Calculated properties

Crystal  Space group  Case  Functional  Remark  Result  observed
monoclinic AgInSeS  Cc, monoclinic  -  TASK  -  calculated min. direct gap minus Eg (TASK mGGA) 0.00 eV  -
Sr6Ni5O15  R32  -  r2SCAN+U  -  average atomic basin volume of strontium from Bader analysis 16.0 Å3; average atomic basin volume of nickel from Bader analysis 7.4 Å3; average atomic basin volume of oxygen from Bader analysis 12.6 Å3  -
monoclinic Bi5In2O12  C2/m, monoclinic  -  DFT-r2SCAN  -  shear modulus 34.8 GPa; Young's modulus (Y) 94.6 GPa; ν 0.36; crystallographic density Dx 8.86 g/cm3; bulk modulus of elasticity 113 GPa  -
orthorhombic BiAlO4  Cmmm, orthorhombic  -  DFT-r2SCAN  -  magnitude of the Al quadrupole coupling constant 5.99 MHz; highest Al NQR frequency 1.80 MHz  -
orthorhombic Ca3Pd3Sn  Cmcm, orthorhombic  -  DFT-r2SCAN  -  electric field gradient Vzz at Sn 5.74 ×10²¹ V/m²; EFG asymmetry (Sn) 0.13  -
1L ZrS2 supported on Al (110)  -  -  r2SCAN+rVV10  -  work of separation without relaxation 0.942 J/m2; interlayer distance 2.33 Å; work function Φ of the contact 4.04 eV; sheet-induced vacuum level shift 1.17 eV  -
orthorhombic SrCdGe(100) slab  Pnma, orthorhombic  top layer Sr, then Cd  DFT-r2SCAN  -  γ_surf 0.74 J/m2  -
CsCl-type LiPd  -  -  DFT-r2SCAN  -  V/N 13.0 Å³ per atom  volume = 13.31 Å³/atom (diffraction)
orthorhombic Zn5Te4S  Imm2, orthorhombic  substitutional Fe impurity at the Zn site (FeZn), at (0, 0, 0), Wyckoff 2a  r2SCAN+rVV10 with HSE06 band edges  -  number of unpaired electrons (q = +1) 5; number of unpaired electrons (q = 0) 4; number of unpaired electrons (q = -1) 3  -
orthorhombic FrBCl4  Pmn21, orthorhombic  -  r2SCAN+rVV10  -  shortest B–Cl bond length 1.86 Å; shortest Fr–Cl bond length 3.44 Å  -
trigonal Mg2ZnO3  P-3m1, trigonal  substitutional Al impurity at the Mg site (AlMg), under the most favorable growth conditions for the defect  r2SCAN with HSE06 band edges  -  defect formation enthalpy with the Fermi energy at midgap -0.07 eV  -
tetragonal AgZnF3  P4/mbm, tetragonal  -  DFT-r2SCAN  has imaginary modes  most imaginary phonon frequency -53 1/cm; phonon cutoff frequency 517 1/cm; highest LO phonon frequency at Γ 489 1/cm  -
FeReF7  P21  -  r2SCAN+U+rVV10  -  crystallographic density Dx 5.21 g/cm3; E_hull (compound itself excluded from the hull) 14 meV atom⁻¹  -
tetragonal Pt3Zn  P4/mmm, tetragonal  -  DFT-PBEsol  -  V/N 14.5 Å³ per atom  Pt3Zn (Pm-3m): volume = 14.75 Å³/atom (diffraction)
hexagonal Co3SnGe2  P6/mmm, hexagonal  -  PBEsol+SOC  -  median phonon energy weighted by contribution to the resistivity at 77 K 14 meV  -
Y2Ni3RuSi4  P-4m2  -  DFT-r2SCAN  -  interband contribution to ε2 at 0.5 eV 55; interband contribution to ε2 at 0.75 eV 49; interband contribution to ε2 at 1 eV 32; interband contribution to ε2 at 1.25 eV 24; interband contribution to ε2 at 1.5 eV 22; interband contribution to ε2 at 2 eV 15  -
Fr2RbCeCl6  Fm-3m  -  r2SCAN+U  -  highest Cl NQR frequency 0.963 MHz  -
monoclinic C14H12Fe2N2O6  P21/c, monoclinic  -  r2SCAN+rVV10  -  C 2p PDOS per atom integrated over occupied states 2.6; barycentre of the filled part of the C 2p band referenced to the valence band edge Ev -5.17 eV; O 2p PDOS per atom integrated over occupied states 4.4; barycentre of the filled part of the O 2p band referenced to the valence band edge Ev -6.21 eV  -
monoclinic C8H12Ag2FeN4O2S2  P21/c, monoclinic  -  r2SCAN+rVV10 shifted to the HSE06 gap  -  refractive index at 5° from [001] at a wavelength of 589 nm 1.76; refractive index for 589 nm light polarised parallel to the b-axis 1.94; refractive index (589 nm, nearly ⊥ bc plane) 1.98  -
tetragonal TaMoW6  P4/mmm, tetragonal  -  mBEEF  -  V/N 15.6 Å³ per atom  -
triclinic Y4AgGa3  P-1, triclinic  -  DFT-r2SCAN  -  crystallographic density Dx 5.78 g/cm3; E_hull (compound itself excluded from the hull) 26 meV atom⁻¹; cohesive energy Ec 4.11 eV/atom; DOS(EF) 0.57 per eV per atom  -
thortveitite-type Sc2Ge2O7  C2/m  +3% biaxial strain in the (100) plane  DFT-PBEsol  -  V/N 12.7 Å³ per atom  -
Hf3P2S2  Cmmm  (010) surface  RPBE  -  RPBE ΔE_ads(*N) 0.42 eV  -
a-Al-Si-Sc-O (cation ratio Al:Si:Sc = 45:39:16)  -  -  a learned potential  -  dens. 2.723 g/cm3; atomic density (N) 77.003 atoms/nm³; coordination number averaged over all cations 4.416  -